Sn2OF2 (C2/m) / r²SCAN+rVV10 / bulk modulus 26 GPa
orthorhombic Al6Mn / r2SCAN / bulk modulus 91 GPa
tetragonal PtIrTi4 (P4/mmm, No. 123) / PBEsol / bulk modulus 186 GPa
YMgPt (Pnma) / r2SCAN / bulk modulus 91 GPa
orthorhombic InAuPt2Mg2La3 (Amm2, No. 38) / r2SCAN / bulk modulus 77 GPa
monoclinic MnSrO4 (P21/c, No. 14) / r²SCAN+U / bulk modulus 60 GPa
tetragonal Ir3Pd3Ta2Mg4 (P4/mmm, No. 123) / HSE12s / bulk modulus 134 GPa
monoclinic Ga2Ca3N4 (C2/m, No. 12) / r2SCAN / bulk modulus 109 GPa
orthorhombic RuCuO4 (Pnc2, No. 30) / r2SCAN / bulk modulus 192 GPa
triclinic Rh16Sr5O32 (P1, No. 1) / r2SCAN / bulk modulus 179 GPa
Rb2NbCl6 (Fm-3m) / PET-MAD-S 1.6 (machine-learned potential) / bulk modulus 14 GPa
Mn2CoPo3 (P63/mmc) / r2SCAN / bulk modulus 58 GPa
orthorhombic Bi2O3 (Iba2, No. 45) / r²SCAN+rVV10 / bulk modulus 38 GPa; vs experimental value: Bi2O3 (alpha, monoclinic, P21/c): bulk modulus = 85.4 GPa (powder, 300 K, high-pressure synchrotron XRD)
tetragonal SnZn2S4 (I-4, No. 82) / HSE06 / bulk modulus 41 GPa
tetragonal BeZn3Se4 (I-42m, No. 121) / r²SCAN+rVV10 / bulk modulus 71 GPa
cubic VGaSr2O6 (Fm-3m, No. 225) / r2SCAN / bulk modulus 185 GPa